Calculated properties

| Compound | Space group | System | lab value | Theory | Remark | Result |
|---|---|---|---|---|---|---|
| VPa2F11 | C2/c | - | - | r2SCAN | - | cohesive energy per atom 5.78 eV per atom; ρ 5.43 g/cm^3 |
| GaCuTeS | Cc | conduction electrons | - | HSE06 + spin-orbit coupling | - | maximum power factor per unit relaxation time (PF/τ) for Seebeck magnitudes ≥ 100 μV/K at 300 K 1.5 ×10¹⁰ W/(m K² s); maximum power factor per unit relaxation time (PF/τ) for Seebeck magnitudes ≥ 100 μV/K at 600 K 9.7 ×10¹⁰ W/(m K² s) |
| ditantalum nitride (0001) contact to lanthanum nitride (100) | - | - | - | r2SCAN+rVV10 with HSE06 band edges | this method failed a lab check: a barrier's change between two metals on one substrate | n-SBH -0.64 eV; p-SBH 1.28 eV |
| HfCo4Al8 | I4/mmm | - | - | r2SCAN | - | calculated fundamental gap including spin–orbit effects 0.00 eV |
| ScHfZnGa | P4mm | - | - | r2SCAN | - | Re(ε) at 633 nm -1.9; imaginary part of the dielectric constant at a wavelength of 633 nm 33 |
| NpNiRbSe3 | P21/m | - | - | r2SCAN+rVV10 | - | absolute value of eQV_zz/h at the nickel nucleus 15.3 MHz; highest nuclear quadrupole resonance frequency of nickel 8.52 MHz |
| MnZnTeSe | R3m | calculated at 300 K | - | r2SCAN+rVV10 | - | median phonon MFP for thermal transport 140 nm; median speed of heat-carrying phonons 2.0 km/s; median lifetime of the phonons responsible for heat conduction 78 ps |
| CdSO4·H2O | P21/c | Li-on-Cd substitution | - | r2SCAN with HSE06 band edges | further charges may be stable | charge-state transition level (0/-) referenced to the VBM 1.75 eV; charge-state transition level (0/-) under the CBM 3.87 eV |
| Al2Cu4Mg3 | C2/m | - | - | r2SCAN | - | bandwidth of hyperbolic dispersion 0.00 eV; mean ε2 over 800–2500 nm (interband only, no Drude term) 50 |
| Ba4Ge3O10 | I4/mmm | cell parameters taken from Ba4Sn3O10 | - | PBEsol | - | D(E) averaged from about 0.4 eV below to about 0.4 eV above E_F 0.298 states/eV per atom |
| Rh9WV2 | P4/mmm | - | - | r2SCAN | - | mean atomic volume 13.7 Å3/atom |
| CoY4B14 | P4/mnc | - | - | r2SCAN | - | mean ε2 over 800–2500 nm (interband only, no Drude term) 29 |
| MgSrGe | Pnma | (001) face, outermost layer Sr, subsurface Ge, from the bulk band edges | - | r2SCAN | - | surface electron affinity 1.80 eV |
| Ca3Mn2CmO8 | P4mm | - | - | r2SCAN+U | - | n(Mn 3d) per atom summed over filled states 4.9; normalized first moment of the occupied Mn 3d projected density of states about E_F -5.03 eV; occupation number n_6d per Cm atom 1.2; band center ε_6d − E_F of occupied Cm states -4.66 eV; occupation number n_5f per Cm atom 7.1; band center ε_5f − E_F of occupied Cm states -2.85 eV |
| proustite (silver thioarsenite) | - | - | highest zone-centre phonon = 364 cm⁻¹ (powder, 77 K, infrared absorption) | r2SCAN | without LO-TO splitting | highest phonon wavenumber at q = 0 (without LO–TO splitting) 363 1/cm |
| Au5Cu7 | C2/m | neutral O interstitial, 36-atom cell, Au-rich | - | PBEsol | - | formation energy E_f -0.06 eV |
| Rb3LiPb4 | Cmcm | - | - | r2SCAN | - | distance to the convex hull 0.0 meV per atom; cohesive energy per atom 2.26 eV per atom; ρ 5.72 g/cm^3; formation energy with SOC -0.397 eV per atom |
| strontium indate | P21 | - | - | LDA | doubtful: it includes the strain energy of another functional's geometry | formation energy per atom -2.17 eV per atom |
| AcYF6 | P42/m | - | - | r2SCAN | - | distance to the convex hull 98 meV per atom; cohesive energy per atom 6.05 eV per atom; ρ 5.88 g/cm^3; formation energy with SOC -4.432 eV per atom |
| Ba5Sn2 | Ibam | - | - | r2SCAN | - | formation energy per atom -0.60 eV per atom |
| Y3MgNi14 | R3m | - | - | r2SCAN + spin-orbit coupling | - | spin magnetization μ₀M 0.21 T |
| W2MoAl4Ge2 | C2 | - | - | r2SCAN | - | free-carrier plasma energy without interband screening 2.70 eV; lowest of the three principal unscreened plasma energies 2.15 eV; lowest plasmon energy 20.07 eV; opaque-surface solar absorptance α_sol 54 %; luminous transmittance of a 10 nm thick film 28 %; bandwidth of hyperbolic dispersion 0.00 eV |
| YHAt2 | P63/mmc | - | - | r2SCAN+rVV10 | - | distance to the convex hull 0.0 meV per atom; ρ 7.47 g/cm^3; formation energy with SOC -1.078 eV per atom |
| SnCd32Se23S8 | Cm | - | - | HSEsol | the magnetic order is undecided | largest local moment 0.33 μB; μ_0M_s 0.01 T |